r2SCAN run on tetragonal Rb2MnCrO4 (space group I-4, no. 82) finished: largest atomic moment = 3.82 μB, magnetisation = 0.26 T
r2SCAN run on V2Ru4GaAs (space group P4/mmm) finished: largest atomic moment = 1.08 μB, magnetisation = 0.22 T, size of the spin polarisation at Fermi level = 93 %, lead of parallel spins over the best other order = 8 meV per magnetic atom
r2SCAN run on rhombohedral PdCrO2 (space group R-3m, no. 166) finished: largest atomic moment = 2.34 μB, magnetisation = 0.00 T, size of the spin polarisation at Fermi level = 0.0 %, lead of parallel spins over the best other order = -38 meV per magnetic atom [experimental value: ordered moment = 2.2 μB (delafossite, single crystal, for Cr, 2 K, single-crystal neutron diffraction)]
PBE run on orthorhombic NaLaMn2O6 (space group Imma, no. 74) finished: largest atomic moment = 2.35 μB, magnetisation = 0.00 T, size of the spin polarisation at Fermi level = 0.0 %, lead of parallel spins over the best other order = -4 meV per magnetic atom
r2SCAN+D4 run on orthorhombic VOBr2 (space group Imm2, no. 44) finished: largest atomic moment = 0.70 μB, magnetisation = 0.00 T, lead of parallel spins over the best other order = -1.7 meV per magnetic atom
r2SCAN run on orthorhombic MgV8O9 (space group Pmmn, no. 59) finished: largest atomic moment = 2.08 μB
r2SCAN run on monoclinic Mn3Al (space group P2_1, no. 4) finished: largest atomic moment = 3.48 μB, magnetisation = 0.00 T, size of the spin polarisation at Fermi level = 0.0 %, lead of parallel spins over the best other order = -103 meV per magnetic atom
r2SCAN run on monoclinic YFe3CoB4 (space group P2_1/m, no. 11) finished: largest atomic moment = 1.69 μB, magnetisation = 0.33 T, size of the spin polarisation at Fermi level = 10 %
r2SCAN+U run on trigonal LiCrVF6 (space group P312, no. 149) finished: largest atomic moment = 2.39 μB, magnetisation = 0.00 T, lead of parallel spins over the best other order = -30 meV per magnetic atom
PBE run on cubic Co3Sb4O6F6 (space group I-43m, no. 217) finished: largest atomic moment = 2.46 μB, magnetisation = 0.00 T, lead of parallel spins over the best other order = -68 meV per magnetic atom
PBE run on U3N2Se2 (space group R-3m) finished: largest atomic moment = 2.27 μB, magnetisation = 0.05 T, size of the spin polarisation at Fermi level = 24 %, lead of parallel spins over the best other order = -10 meV per magnetic atom
r2SCAN+U run on Ba2La2CoTe2O12 (space group R-3) finished: largest atomic moment = 2.62 μB, magnetisation = 0.00 T, lead of parallel spins over the best other order = -6 meV per magnetic atom [experimental value: ordered moment = 0.63 μB (for Co, 1.6 K, powder neutron diffraction), saturation moment per atom = 0.1105 μB (powder, in a saturating field, 1.3 K, pulsed-field magnetisation)]
r2SCAN run on orthorhombic Y3Pd (space group Pnma, no. 62) finished: largest atomic moment = 0.07 μB, magnetisation = 0.07 T, size of the spin polarisation at Fermi level = 7 %
r2SCAN+rVV10 run on orthorhombic Ti2Br3F3 (space group Amm2, no. 38) (remark: the magnetic order is undecided) finished: largest atomic moment = 0.69 μB, magnetisation = 0.13 T, lead of parallel spins over the best other order = 0.0 meV per magnetic atom
r2SCAN+rVV10 run on alpha-MoCl3 finished: largest atomic moment = 1.63 μB, magnetisation = 0.00 T, lead of parallel spins over the best other order = -209.1 meV per magnetic atom
r2SCAN+U run on FeB3O6 (space group R-3c) finished: largest atomic moment = 4.06 μB, magnetisation = 0.00 T, lead of parallel spins over the best other order = -11 meV per magnetic atom
PBE run on tetragonal Tl3FeCl5 (space group I4/mcm, no. 140) finished: largest atomic moment = 3.26 μB, magnetisation = 0.00 T, lead of parallel spins over the best other order = -3 meV per magnetic atom
r2SCAN+rVV10 run on trigonal Ag3FeCl6 (space group P-31m, no. 162) finished: largest atomic moment = 3.90 μB, magnetisation = 0.00 T, lead of parallel spins over the best other order = -13.7 meV per magnetic atom
r2SCAN+rVV10 run on cubic Cs2MnI6 (space group Fm-3m, no. 225) (remark: the magnetic order is undecided) finished: largest atomic moment = 3.65 μB, magnetisation = 0.10 T, size of the spin polarisation at Fermi level = 38 %, lead of parallel spins over the best other order = 2.4 meV per magnetic atom
r2SCAN+U run on Ca2MnSF4 (space group P63/mmc) finished: largest atomic moment = 4.19 μB, magnetisation = 0.00 T, lead of parallel spins over the best other order = -95 meV per magnetic atom
r2SCAN run on tetragonal Fe3Co2 (space group I4/mmm, no. 139) finished: largest atomic moment = 3.07 μB, magnetisation = 2.50 T, size of the spin polarisation at Fermi level = 22 %, lead of parallel spins over the best other order = 181 meV per magnetic atom [experimental value: Co0.4Fe0.6 (alloy): saturation magnetisation = 2.45 T (film, electrodeposited with boron reducer, as deposited)]
r2SCAN run on tetragonal K3Pd2F12 (space group P-4m2, no. 115) finished: largest atomic moment = 0.20 μB, magnetisation = 0.04 T, size of the spin polarisation at Fermi level = 98 %, lead of parallel spins over the best other order = 4 meV per magnetic atom
r2SCAN run on rhombohedral LaEu2O4Br (space group R-3m, no. 166) finished: largest atomic moment = 5.90 μB, magnetisation = 0.96 T, lead of parallel spins over the best other order = 1.6 meV per magnetic atom
r2SCAN run on monoclinic Na2NiCoO4 (space group P2/c, no. 13) finished: largest atomic moment = 0.90 μB, magnetisation = 0.00 T, lead of parallel spins over the best other order = -4 meV per magnetic atom